Calculated properties

r2SCAN with independent particles and HSE06's gap run on CaCO3 (space group P3221, #154), gap: HSE06, wavelength: 589, thickness: 500 finished: high-frequency dielectric constant ε_∞ in the independent-particle approximation = 2.68; vs experiment: CaCO3 (R-3c): electronic permittivity 2.63 (in the basal plane, infrared reflectance)
r2SCAN with independent particles and HSE06's gap run on Ruddlesden-Popper Ba2PbO4 (space group I4/mmm), gap: HSE06, wavelength: 589, thickness: 500 finished: high-frequency dielectric constant ε_∞ in the independent-particle approximation = 4.35
r2SCAN+rVV10 with independent particles and HSE06's gap run on Ba2OI2 (space group Ibam, #72) finished: high-frequency dielectric constant ε_∞ in the independent-particle approximation = 3.72, constringence = 28.4, spread of the absorption onset energy E_onset between polarisations = 0.29 eV, maximum theoretical power conversion efficiency (PCE) of a solar absorber layer 500 nm thick = 0.0 %, absorption coefficient at 589 nm = 0.00 per μm
r2SCAN+rVV10 with independent particles and r2SCAN+rVV10's gap run on ZnLuCsTe3 (space group Cmcm, #63) finished: high-frequency dielectric constant ε_∞ in the independent-particle approximation = 6.85, spread of the absorption onset energy E_onset between polarisations = 0.78 eV
r2SCAN+rVV10 with independent particles and HSE06's gap run on Al3AsSe3 (space group Cm, #8) finished: high-frequency dielectric constant ε_∞ in the independent-particle approximation = 6.14, spread of the absorption onset energy E_onset between polarisations = 0.70 eV, maximum theoretical power conversion efficiency (PCE) of a solar absorber layer 500 nm thick = 5.2 %, absorption coefficient at 589 nm = 0.02 per μm
r2SCAN+rVV10 with independent particles and HSE06's gap run on InSb2S4Cl (space group C2/m) finished: high-frequency dielectric constant ε_∞ in the independent-particle approximation = 9.32, spread of the absorption onset energy E_onset between polarisations = 0.40 eV, absorption coefficient at 589 nm = 0.17 per μm
an independent-particle absorption spectrum (r2SCAN, shifted to HSE06's gap) run on CaMg2N2 (space group P-3m1) finished: high-frequency dielectric constant ε_∞ in the independent-particle approximation = 4.85, long-wavelength birefringence in the independent-particle approximation = 0.085, independent-particle refractive index in the long-wavelength limit = 2.20, constringence = 15.1, spread of the absorption onset energy E_onset between polarisations = 0.08 eV, calculated blueshift of the optical absorption onset from the electronic band gap = 0.05 eV
r2SCAN+U+rVV10 with independent particles and HSE06's gap run on scacchite (MnCl2) (space group R-3m), gap: HSE06, wavelength: 589, thickness: 500 finished: high-frequency dielectric constant ε_∞ in the independent-particle approximation = 3.30